Calculated properties

With PET-OMAD-S (machine-learned potential), we obtain for rhombohedral Li₃In₂ intermetallic [R3̄m] (remark: without LO-TO splitting) a top optical phonon of 357 cm⁻¹.

Calculations on Na2CdO2 [I4/mmm] (carriers: electrons) with PBEsol, with HSE06's band energies yield an acoustic phonons' share of the electrons' resistance, to the nearest 5% of 5 % and an electrons' density-of-states mass on HSE06's bands of 0.60 mₑ.

Calculations on fluorite-type CoH₂ with r²SCAN yield a largest atomic moment of 1.32 μB, a magnetisation of 0.00 T, a size of the spin polarisation at Fermi level of 0.0 % and a lead of parallel spins over the best other order of -73 meV per magnetic atom.

With PBE, we obtain for Pt2Cd2TlIn [P-4m2] a volume of 23.0 Å³ per atom.

Calculations on trigonal lanthanum yttrium nickel phosphide (LaYNi₂P₂) [P3̄m1] with r²SCAN yield a shear modulus of 59 GPa and a Young's modulus of 153 GPa.

Calculations on orthorhombic lanthanum osmium boride (LaOs₂B₂) [Fddd] with PBEsol yield a density of 11.91 g/cm³ and a states at Fermi level of 0.34 per eV per atom.

With PBEsol, we obtain for tetragonal BAlN₂ [P4̄m2] a shear modulus (Hill average) of 179.8 GPa, a Young's modulus (Hill average) of 440.6 GPa, an elastic constant C11 of 566.1 GPa, an elastic constant C12 of 39.79 GPa and an elastic constant C13 of 171.6 GPa.

With r²SCAN, we obtain for tetragonal sodium ruthenium phosphide (NaRuP) [P4/nmm] a density of 4.87 g/cm³, a cohesive energy of 4.27 eV/atom and a states at Fermi level of 0.21 per eV per atom.

With a model fitted to full electron-phonon transport (PBEsol, on bands fitted to HSE06's, with spin-orbit coupling), we obtain for Li2Ga2TeSe3 [C2] a best power factor with holes, as a mean over directions, by a model fitted to full matrix elements of 4.6 μW/(cm K²).

Experimentally, LaS (Fm-3m) at ambient pressure has a volume of 25.08 Å³/atom (diffraction). Calculations on NaCl-type LaS (at 2 GPa) with PET-OMAD-S (machine-learned potential) yield a volume of 24.0 Å³ per atom.

Calculations on monoclinic ordered Rb₀.₅Na₀.₅FeO₂ [P2₁] (element: Fe) with PBEsol+U+V yield a mean U by linear response of 6.37 eV, a mean V to the ligands by linear response of 1.56 eV and a d share of the valence-band top by PBEsol+U+V of 14 %.

Calculations on rhombohedral yttrium scandium gallium nitride (YSc₂GaN₄) [R3m] with r²SCAN yield a static permittivity of 49.8.

As measured, ZrCl3 (trigonal, P-3m1) has a formation enthalpy of -714.2 kJ/mol, or -1.851 eV/atom (298 K). Calculations on hexagonal zirconium chloride (ZrCl₃) [P6₃/mcm] with r2SCAN+rVV10 yield an energy of formation of -2.11 eV per atom.

With LDA, we obtain for LiAgGe [P63/mmc] a theoretical band gap of 0.00 eV.

Calculations on cubic Na₃VPt₄ intermetallic [I4̄3m] (wavelength: 633, thickness: 10) with PBE, for the best-conducting or the mean polarisation yield an energy of the lowest plasmon for the best-conducting or the mean polarisation of 8.53 eV.

Experimentally, AuAgTe4 (P2/c) has b = 4.478 Å (X-ray structure refinement, on the paper's own axes). Experimentally, unstrained AuAgTe4 (sylvanite, P2/c) has a density of 8 g/cm³. Calculations on sylvanite AuAgTe₄ (-3% biaxial strain in the (100) plane) with PBEsol yield a lattice constant a of 8.980 Å, a lattice constant b of 4.235 Å, a lattice constant c of 9.802 Å, a density of 8.727 g/cm³, a mean distance to the nearest neighbour of 2.707 Å and a shortest distance from Ag to its first shell of neighbours of 2.736 Å.